{"compound": "Ag₂F (011̄1) [P3̄m1]/Te₃SeO₈ (001) [P1̄] stack", "method": "r2SCAN+rVV10", "minimum interfacial distance [Å]": 2.45, "interfacial dipole [eV]": 0.57}
{"compound": "F₆GaInMg", "space_group": "P312", "system": "at 300 K", "method": "r2SCAN", "median mean free path of heat-carrying phonons [nm]": 1.9, "median heat-carrier speed [km s⁻¹]": 1.7, "median relaxation time of heat-carrying phonons [ps]": 1.1}
{"compound": "KIn(SO4)2", "space_group": "C2/m", "method": "r2SCAN", "energy above the convex hull [meV atom⁻¹]": 0.0, "crystal binding energy relative to isolated atoms [eV atom⁻¹]": 4.42, "ρ_calc [g/cm3]": 3.27}
{"compound": "Mo₂O₉Sr₃", "space_group": "C2/c", "method": "HSE06", "ΔEf [eV atom⁻¹]": -2.55}
{"compound": "AuRhTi", "space_group": "C2/c", "method": "PET-OMat-S (machine-learned potential)", "lowest zone-center optical phonon frequency (negative if imaginary) [cm⁻¹]": 63.77}
{"compound": "Cl₁₈KNb₆U", "space_group": "R3", "method": "r2SCAN+U", "μ0M [T]": 0.053}
{"compound": "BaCo₂P₄", "space_group": "I4/mmm", "method": "r2SCAN", "remark": "metallic, and in good metals electrons carry most of the heat", "B/G ratio": 1.63, "longitudinal elastic wave velocity (vl) [km s⁻¹]": 6.17, "transverse wave speed cT [km s⁻¹]": 3.58, "mean acoustic wave velocity [km s⁻¹]": 3.98, "ΘD [K]": 458, "κL,min [W/m·K]": 1.1}
{"compound": "stetindite (cerium(IV) silicate)", "method": "r2SCAN+rVV10", "bulk modulus K [GPa]": 174, "measured": "bulk modulus 171 GPa (zircon, powder, 300 K, high-pressure synchrotron XRD)"}